Computed values

We ran DFT (r2SCAN) on TaNb₁₂Pd₃ [Pmmm] and found that its states at Fermi level with spin-orbit coupling is 1.05 per eV per atom.

We ran r²SCAN with HSE06 band edges on Sr on Zr's site in ZrO2 [P42/nmc] (in the growth that favours it most) (remark: further charges may be stable) and found that its formation energy with Fermi level at valence band top (charge -2) is 6.94 eV.

We ran DFT (r2SCAN) on Y₂RhAl₄Ge₂ [I4/mmm] and found that its elastic constant (C11) is 197 GPa, its elastic constant (C12) is 43.2 GPa, its elastic constant (C13) is 48.5 GPa, its elastic constant (C33) is 208 GPa, its elastic constant (C44) is 59.4 GPa and its elastic constant (C66) is 56.3 GPa.

When Sc₇C₅ [C2/m] is calculated with DFT (r2SCAN) (remark: metallic, and in good metals electrons carry most of the heat), the bulk over shear modulus is 2.74, the longitudinal sound speed is 7.26 km/s, the transverse sound speed is 3.60 km/s, the mean sound speed is 4.04 km/s, the Debye temperature is 496 K and the minimum lattice thermal conductivity is 1.4 W/(m K).

When Rb₂CrO₄(100) surface [Pnma] (outermost layer Rb, subsurface 2 O, O, Cr and O) is calculated with DFT (r2SCAN), the computed gap at face is 2.73 eV.

When W₃I₇(100) surface [P2₁/c] is calculated with DFT (r2SCAN), the surface energy is 0.04 J/m2.

We ran r²SCAN+rVV10 on Y(NH₃)₅(BH₄)₃ [P6₃] and found that its computed band gap is 5.45 eV.

When TeSe [P212121] is calculated with r²SCAN + SOC, the valence spin splitting is 11 meV, the valence spin splitting coefficient α is 0.16 eV Å and the conduction spin splitting is 10 meV.

We ran DFT (r2SCAN) on YCu₃P₂ [C2/m] and found that its absorption of a small sphere in water (400 to 700 nm) is 13 μm²/μm³ and its absorption of a small sphere in water (700 to 1350 nm) is 4.1 μm²/μm³.

When conduction-band electrons in Ga(NH₃)F₃ [Aem2] is calculated with r²SCAN + SOC, the Seebeck coefficient at 900 K (doping 1e+18 per cm³) is -556 μV/K, the Seebeck coefficient at 900 K (doping 1e+19 per cm³) is -359 μV/K and the Seebeck coefficient at 900 K (doping 1e+20 per cm³) is -173 μV/K.

When SrIrPdGe2 [I-4m2] is calculated with DFT (r2SCAN), the permittivity at 633 nm (ε1) is -3.0 and the permittivity at 633 nm (ε2) is 13.

When Ta₃Si₅Ge [C2] is calculated with PET-OMat-S (machine-learned potential), the transverse speed of sound in a polycrystal is 3.648 km/s and the elastic Debye temperature is 487.0 K.

We ran r²SCAN + SOC on conduction-band electrons in MgTi₂O₂(PO₄)₂ [P2₁/c] (remark: The electrons are so heavy that they may hop rather than move in bands, which the calculation assumes) and found that its highest power factor over relaxation time (300 K) is 6.1 ×10¹⁰ W/(m K² s), its highest power factor over relaxation time (600 K) is 7.1 ×10¹⁰ W/(m K² s) and its highest power factor over relaxation time (900 K) is 7.2 ×10¹⁰ W/(m K² s).

When RaNb2F11 [Ibam] is calculated with DFT (r2SCAN), the field gradient Vzz (Ra) is -17.5 ×10²¹ V/m², the field gradient's asymmetry (Ra) is 0.61, the field gradient Vzz (Nb) is -10.4 ×10²¹ V/m², the field gradient's asymmetry (Nb) is 0.86, the quadrupole coupling size (Nb) is 80.8 MHz and the highest NQR line (Nb) is 12.6 MHz.

When F_O in La₃ONS₂ [C2/m] is calculated with hybrid DFT (HSE06), the transition level above valence band (+1/0) is 2.88 eV and the transition level below conduction band (+1/0) is 0.04 eV.

We ran r²SCAN+rVV10 on C₈H₇BaNO₅ [P-1] and found that its exfoliation energy is 20.2 meV/Å², its exfoliation energy is 30 meV/atom, its layer ionisation energy is 5.62 eV and its layer electron affinity is 2.35 eV.

We ran hybrid DFT (HSE06) on Hg₃S₂ [Fdd2] and found that its computed band gap is 2.04 eV.

When BaCrTeO₆ [C2] is calculated with DFT (r2SCAN), the energy above hull is 30 meV/atom, the cohesive energy is 4.81 eV/atom, the density is 5.16 g/cm³ and the formation energy with spin-orbit coupling is -2.045 eV/atom.

We ran DFT (r2SCAN) on ZrGe2 [Cmcm] and found that its mean linear thermal expansion at 300 K is 10.1 ppm/K, its mean linear thermal expansion from 300 to 1000 K is 10.6 ppm/K, its fully quasi harmonic thermal expansion at 300 K is 10.6 ppm/K, its mean Gruneisen parameter at 300 K is 1.60, its thermal pressure at 300 K is 3.4 MPa/K and its zero point swelling is 0.40 % of volume.

We ran MACE-MPA-0 (machine-learned potential) on B2 MgLi and found that its energy of formation is -0.06 eV/atom.

We ran r²SCAN+rVV10 on Tl₃CmS₃ [P2₁/m] and found that its volume is 29.2 Å³/atom.

When RhGeSe₄ [C2/m] is calculated with r²SCAN+rVV10, the resistivity times mean free path along worst axis is 52.8 ×10⁻¹⁶ Ω m².

We ran DFT (r2SCAN) on TiRh2Pt [P4/mmm] and found that its nearest neighbours (Rh–Pt) is 2.71 Å and its nearest neighbours (Ti–Rh) is 2.71 Å.

When MnV2O6 [P-31m] is calculated with r²SCAN+U shifted to the HSE06 gap, the computed onset above band gap is 0.03 eV, the onset of direct absorption at 10 per μm is 1.82 eV, the direct absorption at 589 nm is 53 per μm and the efficiency of an ideal solar cell 0.5 μm thick by direct absorption is 28.6 %.

We ran DFT (r2SCAN) on Sr₂CaPbTe₄ [P2/m] (+0.5% [001] uniaxial strain) and found that its lowest optical phonon at the zone centre (negative if imaginary) is 41.15 cm⁻¹, its mean electronic relative permittivity is 7.007 and its long-wavelength refractive index (mean over directions) is 2.647.

We ran N12 on YRhSb [F-43m] and found that its volume is 22.3 Å³/atom.

When Rb₂TlPuSe₄ [P2/m] is calculated with hybrid DFT (HSE06), the computed band gap is 0.00 eV.

Measurements on AgCrSe2 (R3m) find a longitudinal speed of sound of 3.651 km/s (295 K, ultrasonic pulse-echo), a transverse speed of sound of 1.783 km/s (295 K, ultrasonic pulse-echo), a mean speed of sound of 2.003 km/s (295 K, Debye average of pulse-echo speeds of sound) and a Debye temperature of 172 K (polycrystal, from elastic constants, from pulse-echo speeds of sound at room temperature). We ran DFT (r2SCAN) on AgCrSe₂ [R-3m] and found that its bulk over shear modulus is 4.01, its longitudinal sound speed is 3.80 km/s, its transverse sound speed is 1.65 km/s, its mean sound speed is 1.86 km/s, its Debye temperature is 195 K and its minimum lattice thermal conductivity is 0.49 W/(m K).

We ran r²SCAN with HSE06 band edges on N on O's site in celestine (SrSO4) [Pnma] (site 8d at 0.08 0.02 0.81) and found that its zero phonon line (electron capture at charge 0) is 5.37 eV, its relaxation energy (electron capture at charge 0) is 1.78 eV, its mean phonon energy (electron capture at charge 0) is 79 meV, its emission peak if radiative (electron capture at charge 0) is 3.59 eV and its emission width at 300 K (electron capture at charge 0) is 0.93 eV.

We ran r²SCAN+rVV10 shifted to the HSE06 gap on Na4BaSi2Se6 [C2] and found that its refractive index at 589 nm (perpendicular to the ab plane) is 2.21, its refractive index at 589 nm (along a) is 2.33 and its refractive index at 589 nm (along b) is 2.34.

We ran DFT (r2SCAN) on PtCu3 [Pm-3m] and found that its interband ε2 (0.5 eV) is 11, its interband ε2 (0.75 eV) is 15, its interband ε2 (1 eV) is 34, its interband ε2 (1.25 eV) is 30, its interband ε2 (1.5 eV) is 25 and its interband ε2 (2 eV) is 18.

We ran DFT (r2SCAN) on CaAg₂V₄O₁₂ [P4/nbm] and found that its electronic permittivity is 4.73, its ionic permittivity is 4.70, its refractive index is 2.17, its birefringence is 0.005, its reflectance below the gap is 0.137 and its electronic polarisability is 35.1 Å³ per formula unit.